Compound & Space group & System & experiment & Functional & Remark & Result \\
\hline
Ba₃Mg₆Pt₃Ag₂Au & Fmm2 & biaxial ε∥ = +1.5%, (010) plane & - & PBEsol & - & strain energy 2.901 meV per atom; ⟨σ∥⟩ (tension positive) 1.268 GPa \\
Ca₂Co₃O₈ & P1̄ & - & - & HSE06 & - & max. abs. magnetic moment per Co atom (within atomic spheres) 0.93 μ_B; max. abs. magnetic moment per O atom (within atomic spheres) 0.14 μ_B \\
Li₂P₂S₆ & C2/m & electron transport & - & HSE06 + SOC & - & Seebeck coefficient at 300 K and a carrier concentration of 1e+18 cm⁻³ -575 μV K⁻¹; Seebeck coefficient at 300 K and a carrier concentration of 1e+19 cm⁻³ -378 μV K⁻¹; Seebeck coefficient at 300 K and a carrier concentration of 1e+20 cm⁻³ -188 μV K⁻¹; Seebeck coefficient at 300 K and a carrier concentration of 1e+21 cm⁻³ -61 μV K⁻¹ \\
α-magnesium arsenide & - & C substitutional on As, Wyckoff site 8a, x = 0, y = 0, z = 0 & - & HSE06 & further charges may be stable & charge-state transition level (0/−) referenced to the VBM 0.13 eV; charge-state transition level (0/−) under the CBM 1.92 eV \\
amorphous SiO₂ with a FeLu metal gate & - & - & - & r2SCAN & a learned potential made the glass & Φm,eff 3.430 eV; metal work function after separation from the dielectric 2.870 eV; W_sep (unrelaxed) 2.138 J m⁻² \\
Ti₅Zn₂Al & I4/mmm & - & - & r2SCAN & the magnetic order is undecided & net spin moment 0.29 μB per atom \\
HgNi₃SbO₈ & R3̄m & - & - & r²SCAN+U & - & ΔHf -1.02 eV atom⁻¹ \\
Mg4PdSb & C2/c & - & - & r2SCAN & - & energy width ΔE of the hyperbolic window 0.00 eV; interband ε2 averaged over 800–2500 nm 32 \\
ferroferric oxide & Imma & - & - & r²SCAN+U & - & linear strain along a (%) per 1% increase in volume 0.33; axial strain εb (%) at a volume strain of 1% 0.33; Δc/c (%) per 1% ΔV/V 0.34 \\
magnesium gallate & P4₁22 & - & - & r2SCAN & - & conduction-band Fröhlich electron–phonon coupling constant 1.25; Eb (electron polaron) 105 meV; polaron mass for electrons 0.38 m0; Fröhlich α (holes) 3.23; binding energy of the hole polaron 279 meV \\
Cs₄Mn₃Cl₁₀ & I4/mmm & - & - & r²SCAN+U+rVV10 shifted to the HSE06 gap & - & ordinary index no at 589 nm (E ⊥ c) 1.78; refractive index nc at 589 nm 1.77 \\
SbSeCl & P3m1 & two-dimensional (2D) nanosheet, 1-layer slab & - & r²SCAN+D3(BJ) & - & cleavage energy 0.26 J m⁻² \\
baddeleyite-type hafnia & - & at 6 GPa & HfO2 (monoclinic, P21/c) at ambient pressure: highest zone-centre phonon 774 cm⁻¹ (highest Raman-active mode, Raman spectroscopy) & PBEsol & without LO-TO splitting & ω_max(Γ) 767 cm⁻¹ \\
indium phosphite & P6₃/m & - & - & r2SCAN & - & energy spacing of the two uppermost valence bands 0.00 eV \\
SrO2 & C2/c & - & - & r2SCAN & - & n(O 2p) per atom summed over filled states 4.7; centroid of the occupied O 2p PDOS (E_VBM = 0) -2.79 eV \\
ZrFe₄B₂ & P4₂/mnm & - & - & r2SCAN & - & stiffness matrix element C11 312 GPa; stiffness matrix element C12 84.6 GPa; stiffness matrix element C13 143 GPa; stiffness matrix element C33 312 GPa; stiffness matrix element C44 132 GPa; stiffness matrix element C66 110 GPa \\
GaSnBrCl₄ & C2/m & - & - & r²SCAN+rVV10 & - & avg. Bader vol. (Ga) 11.0 Å³; avg. Bader vol. (Sn) 24.3 Å³; avg. Bader vol. (Br) 38.6 Å³; avg. Bader vol. (Cl) 34.0 Å³ \\
RhGeTe & P2₁/c & - & - & r2SCAN & - & zz component of the Rh electric-field-gradient tensor in its principal axis system 3.81 ×10²¹ V/m²; quadrupole asymmetry parameter for rhodium 0.11; zz component of the Ge electric-field-gradient tensor in its principal axis system -18.9 ×10²¹ V/m²; quadrupole asymmetry parameter for germanium 0.10; magnitude of CQ(Ge) 89.8 MHz; highest ν_NQR(Ge) 15.0 MHz \\
CrPS4 & C2/m & (001) surface, ending in 2 S over S & - & r²SCAN+rVV10 & - & E_surf 0.15 J m⁻² \\
Lu₂Co(SO₄)₂(TeO₃)₂ & P1̄ & - & - & r²SCAN+U and HSE06 & - & vibrational frequency with the highest IR intensity 1147 cm⁻¹; integrated intensity of the strongest infrared absorption band 2313 km/mol; IR intensity summed over all modes 14794 km/mol; frequency of the highest polar LO mode 1216 cm⁻¹ \\
V₂CAs₂ & R3̄m & two-dimensional (2D) nanosheet, 2-layer & - & HSE12s & - & work function 5.21 eV \\
MnAlF5 & Immm & - & - & r²SCAN+U & - & ΔHf -3.47 eV atom⁻¹ \\
La₂Ag₃Al & Fmmm & shear strain of +6.75% between the [001] and [010] directions & - & PBEsol & - & electronic DOS in a window of about ±0.4 eV centered on the Fermi energy 0.730 states/eV per atom; strain energy 10.96 meV per atom; shearing stress 2.258 GPa \\
Rb₂Hg(TeO₃)₂ & R3̄m & - & - & HSE06 & - & cell volume per atom 19.6 Å³ per atom \\
Ta₇Mo & C2/m & - & - & r2SCAN & - & shear modulus of elasticity 70.4 GPa; modulus of elasticity 190 GPa; Poisson's ratio 0.35; ρ 16 g/cm³; bulk modulus B 209 GPa; AU 0.03 \\
Pd₁₀Au₂SeS & I4/mmm & - & - & HSE06 & - & electronic DOS in a window of about ±0.4 eV centered on the Fermi energy 0.403 states/eV per atom \\
Os₂O₂BrCl₃ & C2 & - & - & r²SCAN+rVV10 & - & electronic DOS in a window of about ±0.2 eV centered on the Fermi energy 0.249 states/eV per atom \\
LiFePO4 & Pnma & - & - & PBEsol & - & calculated Eg^dir 0.33 eV \\
InSb₂S₄Cl & C2/m & - & volume 24.32 Å³/atom (293 K, diffraction) & r²SCAN+D3 & - & cell volume per atom 24.3 Å³ per atom \\
Ca₁₂Cu₆In & Im3̄ & - & - & r2SCAN & - & unscreened Drude plasma frequency ħω_p 2.29 eV; energy of the lowest plasmon mode 10.12 eV; −Re(ε)/Im(ε) at a wavelength of 633 nm 0.65; total solar absorptance of an opaque surface 35 %; T_vis of a 10 nm film 43 %; interband ε2 averaged over 800–2500 nm 37 \\
tetragonal XeIF₇(001)/tetragonal Cu₂ZnGeS₄(001) stack & - & - & - & r²SCAN+rVV10 with HSE06 band edges & - & barrier height for holes going from XeIF₇ to Cu₂ZnGeS₄ -3.43 eV; barrier height for electrons going from Cu₂ZnGeS₄ to XeIF₇ -0.40 eV \\
KCe₂CuS₄ & Cmcm & - & - & r2SCAN & - & cell volume per atom 25.2 Å³ per atom \\